Task: estimate the r²SCAN+rVV10 result for AuSn4Se2S in P2/m.
Answer: Au 5d PDOS at E_F (states/eV/Au atom) 0.043, Sn 5s PDOS at E_F (states/eV/Sn atom) 0.057, Sn 5p PDOS at E_F (states/eV/Sn atom) 0.36, Se 4p PDOS at E_F (states/eV/Se atom) 0.16 and S 3p PDOS at E_F (states/eV/S atom) 0.11

Q: What does HSE06 + spin-orbit coupling give for electron transport in Ag2CuPS4 in I-4, No. 82?
A: The maximum power factor per unit relaxation time (PF/τ) for Seebeck magnitudes ≥ 100 μV/K at 300 K is 2.0 ×10¹⁰ W/(m K² s) and the maximum power factor per unit relaxation time (PF/τ) for Seebeck magnitudes ≥ 100 μV/K at 600 K is 5.6 ×10¹⁰ W/(m K² s).

As measured, BaCu2GeS4 (P3121) has a band gap of 2.47 eV (powder).
Q: What does PBE0 give for BaCu2GeS4 in P3_121, No. 152?
A: The calculated band-gap energy is 3.2 eV.

Task: estimate the r²SCAN with HSE06 band edges result for Ag2ZnSiS4 in Pc, No. 7.
Answer: p-type doping limit above the VBM 0.26 eV and n-type pinning energy below the conduction band minimum 1.17 eV

Q: What does r²SCAN+rVV10 with HSE06 band edges give for a C49 ZrSi2(010) contact on cubic Rb2PbCl6(100) (remark: this method failed a lab check: a barrier's change between two metals on one substrate)?
A: The n-SBH is 0.38 eV and the p-SBH is 1.89 eV.

Task: estimate the r2SCAN result for SrCaTe2 in P4/mmm (remark: without LO-TO splitting).
Answer: ω_max(Γ) 144 cm^-1

Q: What does r²SCAN+U shifted to the HSE06 gap give for calcium nickel fluoride (CaNiF5) in C2/c, No. 15?
A: The refractive index n (λ → ∞) is 1.55, the high-frequency dielectric constant is 2.41, the RI at 589 nm is 1.58, the Δn (long-wavelength limit) is 0.109, the birefringence at a wavelength of 589 nm is 0.119 and the Abbe value is 28.

Q: What does r²SCAN shifted to the HSE06 gap give for MnPaPu2O8 in P-1?
A: The refractive index n for 589 nm light polarised at 44° to the c axis is 2.29, the refractive index for 589 nm light polarised at an angle of 25° to the b-axis is 2.46 and the n (λ = 589 nm, E at 47° to a) is 2.53.

Q: What does r2SCAN give for ordered Ta2Ga0.5Al0.5 in P4/mcc, No. 124?
A: The elastic stiffness constant C11 is 316 GPa, the elastic stiffness constant C12 is 155 GPa, the elastic stiffness constant C13 is 117 GPa, the elastic stiffness constant C33 is 361 GPa, the elastic stiffness constant C44 is 155 GPa and the elastic stiffness constant C66 is 126 GPa.

Task: estimate the r2SCAN result for Sc4C2P in Cmcm.
Answer: enthalpy of formation -1.0 eV atom⁻¹

Task: estimate the r2SCAN result for LiCa2SiN3 in P21/c.
Answer: B/G 1.74, speed of sound (longitudinal) 6.85 km s⁻¹, transverse speed of sound 3.91 km s⁻¹, average elastic wave velocity v_m 4.34 km s⁻¹, θ_Debye 556 K and minimum phonon thermal conductivity 1.5 W/(m·K)

Task: estimate the r2SCAN result for NdZn11 intermetallic in I4_1/amd, No. 141.
Answer: average net Bader charge per Nd atom 1.46 e and average net Bader charge per Zn atom -0.13 e